KBa2Os3O12 [R-3m] by DFT (r2SCAN) -> magnetization M 0.06 Bohr magnetons per atom
indium titanium selenide InTiSe2 [R-3m, No. 166] by DFT (r2SCAN) -> reflectivity at 450 nm 29 %, reflectivity at 550 nm 51 %, reflectivity at 633 nm 55 %, reflectivity at 650 nm 55 %
potassium indium zirconium fluoride KInZrF6 [P-31c, No. 163] by DFT (r2SCAN) -> K 3p orbital occupancy per atom 6.0, occupied K 3p band centre relative to the VBM -11.91 eV, In 5s orbital occupancy per atom 1.9, occupied In 5s band centre relative to the VBM -0.97 eV, In 5p orbital occupancy per atom 0.3, occupied In 5p band centre relative to the VBM -4.30 eV
rubidium copper fluoride Rb3CuF5 [P4/mbm, No. 127] by r2SCAN+U -> formation energy per atom -2.59 eV/atom
Mg2Ga2Se2S3 [P-3m1], holes by r2SCAN with spin–orbit coupling -> Seebeck coefficient (1e+18 cm⁻³ doping, 600 K) 708 uV/K, Seebeck coefficient (1e+19 cm⁻³ doping, 600 K) 510 uV/K, Seebeck coefficient (1e+20 cm⁻³ doping, 600 K) 313 uV/K, Seebeck coefficient (1e+21 cm⁻³ doping, 600 K) 120 uV/K
In [I41/acd, No. 142] by DFT (r2SCAN) -> electric field gradient V_zz at In 6.49 ×10²¹ V/m², electric field gradient asymmetry η at the indium nucleus 0.71, In quadrupolar coupling magnitude 121 MHz, highest-frequency In NQR line 19.4 MHz [lab value: In (I4/mmm): quadrupole coupling = 45.24 MHz (for In, for ¹¹⁵In, at 4.2 K, by nuclear quadrupole resonance, on a polycrystal)]
Ti2WAl5 [Pmm2] by hybrid DFT (HSE06) -> lowest Γ-point phonon frequency excluding acoustic modes (imaginary reported as negative) 149.8 cm⁻¹
U3O8(OH)2 [P-1, No. 2] by DFT (r2SCAN) -> magnetization M 0.00 Bohr magnetons per atom
strontium scandium niobium oxide Sr2ScNbO6 [C2/m, No. 12], free holes by HSE06 with spin–orbit coupling -> Seebeck coefficient (1e+18 cm⁻³ doping, 600 K) 801 uV/K, Seebeck coefficient (1e+19 cm⁻³ doping, 600 K) 603 uV/K, Seebeck coefficient (1e+20 cm⁻³ doping, 600 K) 406 uV/K, Seebeck coefficient (1e+21 cm⁻³ doping, 600 K) 216 uV/K
cesium rubidium potassium bromide CsRbK4Br6 [C2/m, No. 12] by DFT-LDA -> formation energy per atom -2.24 eV/atom
ScHf4TaGe4 [P4/m] by DFT (r2SCAN) -> N(E_F) with SOC 0.64 per eV per atom
Sr3Au2Ga4 [C2/m] by DFT (r2SCAN) -> intraband plasma frequency 3.86 eV, √⟨v_F²⟩ 5.63 ×10⁵ m/s, electrical resistivity times electron MFP 20.4 ×10⁻¹⁶ Ω m², ħω_p,min 3.06 eV, maximum plasma energy ħω_p 4.64 eV, product of resistivity and electron mean free path along the most favourable axis 14.8 ×10⁻¹⁶ Ω m²
Mg6GeO8 [Fm-3m, No. 225], N(O), site 24e at 0.23 0 0 by hybrid DFT (HSE06) -> charge-state transition level (3+/2+) referenced to the VBM 0.26 eV, charge-state transition level (3+/2+) under the CBM 5.92 eV, charge-state transition level (2+/1+) referenced to the VBM 0.35 eV, charge-state transition level (2+/1+) under the CBM 5.83 eV, charge-state transition level (1+/0) referenced to the VBM 1.32 eV, charge-state transition level (1+/0) under the CBM 4.86 eV
sodium cerium bromide NaCeBr4 [C2/m, No. 12] by r2SCAN+rVV10 -> mean Bader charge on sodium atoms 0.88 e, mean Bader charge on cerium atoms 1.97 e, mean Bader charge on bromine atoms -0.71 e
EuHgSn intermetallic [P63mc, No. 186] by DFT (r2SCAN) -> pressure dependence ∂ν_i/∂P of the highest-frequency vibration 4.8 cm-1/GPa, Grüneisen constant of the highest-frequency vibration 1.70, lowest mode gamma of vibrations at 50 cm-1 or higher 1.5, elastic bulk modulus 45 GPa
MgCdPo2 [R3m, No. 160], (11-20) facet by DFT (r2SCAN) -> adsorption energy of the undissociated CH4 molecule with the r²SCAN meta-GGA -0.11 eV